DFT results

Crystal & Space group & System & Theory & Remark & Result & experimental value \\
\hline
rhombohedral KCuNb$_2$S$_4$ & R3m & - & r2SCAN meta-GGA & - & formation energy -1.2 eV per atom & - \\
Na2HgO2 & I4/mmm & (100) surface, 5.2 Å film & DFT (PBE) & - & surface electron affinity 3.3 eV & - \\
Fe3P & I-4 & - & DFT (PBE) & - & volume 11 Å³ per atom & - \\
2H-SnS2 & P-3m1 & sheet, 1 layer & r2SCAN+D3(BJ) & doubtful: it includes the strain energy of another functional's geometry & cleavage energy 0.3 J/m² & - \\
Zr3CN2 & I4/mmm & - & DFT (PBEsol) & - & resistivity at 300 K 13 μΩ cm & - \\
BaHf(PO4)2 & C2/m & - & r2SCAN meta-GGA & - & formation energy -3.1 eV per atom & - \\
hexagonal CuVCl$_3$ & P6$_3$/m & - & r2SCAN+rVV10 & - & largest atomic moment 2.37 μB; magnetisation 0.00 T; lead of parallel spins over the best other order -144 meV per magnetic atom & - \\
rhombohedral NaBi$_2$InO$_6$ & R3 & - & r2SCAN meta-GGA & - & bulk modulus 102 GPa & - \\
tetragonal AgSiBO$_4$ & I-4 & - & r2SCAN meta-GGA & - & density 4.47 g/cm³ & - \\
orthorhombic Ca$_2$CoFeO$_5$ & Pmc2$_1$ & - & r2SCAN meta-GGA & - & formation energy -2.3 eV per atom & - \\
Na3WO4Cl & P4/nmm & - & DFT (PBE) & - & volume 17 Å³ per atom & volume 16.83 Å³/atom (293 K, diffraction) \\
trigonal rubidium hexafluorohafnate (Rb$_2$HfF$_6$) & P-3m1 & - & HSE06 hybrid DFT & without LO-TO splitting & highest zone-center phonon frequency 587 cm⁻¹ & - \\
LuYB4 & P6/mmm & - & r2SCAN meta-GGA & - & spin polarisation of the current, negative for the minority spin 0.0 %; lowest plasma frequency of any direction 4.86 eV; highest plasma frequency of any direction 5.57 eV; resistivity times mean free path 11.9 10⁻¹⁶ Ω m²; resistivity times mean free path, along the best axis 10.7 10⁻¹⁶ Ω m²; resistivity times mean free path, along the worst axis 15.2 10⁻¹⁶ Ω m² & - \\
cubic TlBa$_2$UO$_6$ & Fm-3m & - & r2SCAN+U & - & largest atomic moment 0.88 μB; magnetisation 0.00 T; lead of parallel spins over the best other order -2.6 meV per magnetic atom & - \\
hexagonal boron arsenide (BAs) & P6$_3$/mmc & two-dimensional (2D) nanosheet, 4 ML & HSE06 hybrid DFT & - & theoretical smallest direct gap 0.389 eV & bulk BAs (zinc blende, F-43m): smallest direct gap 4.12 eV (300 K, spectroscopic ellipsometry) \\
ZrTaO3(BO3) & R3 & - & r2SCAN+rVV10 & - & density 6.23 g/cm³; energy above competing phases 158 meV/atom; cohesive energy 7.29 eV/atom & - \\
orthorhombic Pb$_2$SnF$_6$ & Cmcm & - & DFT (PBE) & - & density 6.32 g/cm³; cohesive energy 4.10 eV/atom & - \\
Cs2MnCl5 & P4/mmm & - & r2SCAN+U+rVV10 fit to orders, mean field & - & mean-field Néel temperature by the fit to orders 181 K & - \\
hexagonal CaAlGe & P-6m2 & - & r2SCAN+rVV10 & - & volume 23 Å³ per atom & - \\
Li6O(O2)2 & P31m & - & r2SCAN meta-GGA & - & formation energy -1.6 eV per atom & - \\
TiNiBe4 & Cmmm & - & r2SCAN meta-GGA & - & density 4.02 g/cm³; cohesive energy 4.37 eV/atom; states at Fermi level 0.51 per eV per atom & - \\
tetragonal TiNb$_2$Ru$_3$ & P4/mmm & - & DFT (PBEsol) & - & resistivity times mean free path, ρλ (in the basal plane) 8.179 10⁻¹⁶ Ω m²; resistivity times mean free path, ρλ (along c) 6.754 10⁻¹⁶ Ω m²; Poisson's ratio (Hill average) 0.360; longitudinal speed of sound in a polycrystal 5.948 km/s; transverse speed of sound in a polycrystal 2.782 km/s; elastic Debye temperature 378.1 K & - \\
B2 PdCu & Pm-3m & - & r2SCAN meta-GGA & - & electron-phonon coupling constant λ 0.097; electrons' mean free path at 300 K 34.83 nm & - \\
Mg2InAl3O8 & Cm & - & PBEsol+D3 & - & theoretical smallest direct gap 3.094 eV & - \\
cassiterite (stannic oxide) & - & under biaxial strain of -3% in the (001) plane & MACE-MPA-0+D3(BJ) (machine-learned potential) & - & lowest optical phonon at the zone centre (negative if imaginary) 56.22 cm⁻¹ & - \\
orthorhombic Mg$_2$Cd & Cmcm & - & PET-OMAD-S (machine-learned potential) & - & formation energy -0.1 eV per atom & - \\
tetragonal Zr$_2$Pd & I4/mcm & wavelength: 633, thickness: 10 & DFT (PBEsol) & - & least plasma energy over polarisations 3.16 eV; reflectance at 633 nm 67 %; plasmonic quality −ε1/ε2 at 633 nm 0.49; lightness L* 82; redness a* 4; yellowness b* 4 & - \\
tetragonal LaRuC & P4/nmm & - & r2SCAN meta-GGA & - & formation energy -0.1 eV per atom & - \\
triclinic ZrVO$_3$(PO$_4$) & P-1 & - & r2SCAN meta-GGA & - & volume 18 Å³ per atom & - \\
ZrSi2-type titanium digermanide & - & - & r2SCAN meta-GGA & - & volume 16 Å³ per atom & TiGe2 (Fddd): volume 15.97 Å³/atom (diffraction) \\
cubic Mn$_2$TaN$_4$ & Fd-3m & - & r2SCAN meta-GGA & - & volume 11 Å³ per atom & - \\
trigonal Na$_2$Ba$_2$Ir$_2$O$_9$ & P-3m1 & - & r2SCAN meta-GGA & - & theoretical band gap 0.7 eV & - \\